According to r²SCAN, trigonal SnAl2Ga3La3O14 (P321, #150) has an atomic volume of 13.1 Å³/atom. At the rev-vdW-DF2 level, monoclinic V2NaO4 (C2/c, #15) shows an atomic volume of 11.2 Å³/atom. Measurements on V2NaO4 (C2/c) find a volume of 11.58 Å³/atom (293 K, diffraction). According to r²SCAN, cubic PuCaF6 (Fm-3m, #225) has an atomic volume of 21.3 Å³/atom. At the r²SCAN level, tetragonal Ru3CoCa2B4 (P-4m2, #115) shows an atomic volume of 14.8 Å³/atom. At the r²SCAN level, rhombohedral BeK4As2 (R-3m, #166) shows an atomic volume of 34.3 Å³/atom. When BeK4As2 (R-3m) is measured, the volume is 34.33 Å³/atom (diffraction). According to r²SCAN, tetragonal Ga2Sc5Si (I4/mcm, #140) has an atomic volume of 20.3 Å³/atom. At the r²SCAN level, orthorhombic ZnZr2Y (Immm, #71) shows an atomic volume of 23.0 Å³/atom. At the HSE06 level, cubic AlAgPtCu (F-43m, #216) shows an atomic volume of 14.8 Å³/atom. According to r²SCAN, monoclinic BiHg2Ba4AsSb2 (Pm, #6) has an atomic volume of 37.0 Å³/atom. At the r²SCAN level, InB3Sb2As2 (Amm2) (-4.5% biaxial strain in the (001) plane) shows an atomic volume of 18.3 Å³/atom. At the r²SCAN level, Sr2Ag3AuAl6 (P-6m2) shows an atomic volume of 20.1 Å³/atom. According to PET-OMAD-S (machine-learned potential), tetragonal Sn6AgBa (P4/mmm, #123) has an atomic volume of 29.3 Å³/atom. At the r²SCAN level, monoclinic In3AuBa2 (Cm, #8) (+3% biaxial strain in the (001) plane) shows an atomic volume of 32.2 Å³/atom. At the r²SCAN level, orthorhombic SrKAsO4 (P212121, #19) shows an atomic volume of 15.3 Å³/atom. According to PET-OMat-S (machine-learned potential), trigonal ordered MnSe0.125Te0.875 (P3m1, #156) (remark: not the ground state) has an atomic volume of 31.5 Å³/atom. At the r²SCAN level, orthorhombic Ni3TiSc2 (Immm, #71) shows an atomic volume of 15.2 Å³/atom. According to r²SCAN, tetragonal NbTiPbBaO6 (I4/mmm, #139) (at 3 GPa) has an atomic volume of 12.9 Å³/atom. At the PBEsol level, tetragonal Al3Co2Fe2Si (P4/mmm, #123) (4 + 4 superlattice) shows an atomic volume of 11.1 Å³/atom. According to PBEsol, tetragonal AlWNbTa (P4/mmm, #123) (4 + 4 superlattice) has an atomic volume of 16.6 Å³/atom. According to vdW-DF-cx, C15 ZrFe2 (Fd-3m) has an atomic volume of 13.9 Å³/atom. When ZrFe2 (Fd-3m) is measured, the volume is 14.83 Å³/atom (diffraction). At the r²SCAN level, trigonal BaSi2 (P-3m1) (-1.5% biaxial strain in the (11-20) plane) shows an atomic volume of 24.9 Å³/atom. In experiments on unstrained BaSi2 (P-3m1), the volume is 25.20 Å³/atom (diffraction). At the r²SCAN level, tetragonal SnZn4Cu5 (P4/mmm, #123) shows an atomic volume of 13.6 Å³/atom. According to PBEsol, tetragonal NaScF4 (P4/mmm, #123) has an atomic volume of 11.5 Å³/atom. When NaScF4 (P31) is measured, the volume is 12.50 Å³/atom (293 K, diffraction). At the MACE-MPA-0+D3(BJ) (machine-learned potential) level, triclinic Pd4RbK7S4Se4 (P1, #1) shows an atomic volume of 25.1 Å³/atom. At the r2SCAN+rVV10 level, monoclinic La5Se5S (C2/m, #12) shows an atomic volume of 29.8 Å³/atom. According to r²SCAN, Cr2B (I4/mcm) (at 1.5 GPa) has an atomic volume of 9.2 Å³/atom. In experiments on Cr2B (I4/mcm) at ambient pressure, the volume is 9.67 Å³/atom (diffraction). At the r²SCAN level, rhombohedral PtIrRh2 (R-3m, #166) shows an atomic volume of 14.2 Å³/atom. According to mBEEF, L12 Ni3Sn (Pm-3m) has an atomic volume of 12.4 Å³/atom. As measured, it has a volume of 13.03 Å³/atom (diffraction). According to PBE, mullite-type Fe4Bi2O9 has an atomic volume of 14.0 Å³/atom. As measured, Fe4Bi2O9 (Pbam) has a volume of 13.34 Å³/atom (diffraction). According to r²SCAN, tetragonal Ag4Y5Ca (P4/mmm, #123) has an atomic volume of 26.7 Å³/atom. According to LDA, monoclinic SiSeH2 (Cm, #8) has an atomic volume of 17.7 Å³/atom. According to PBEsol, orthorhombic AlInScLi (Pmmm, #47) has an atomic volume of 18.9 Å³/atom.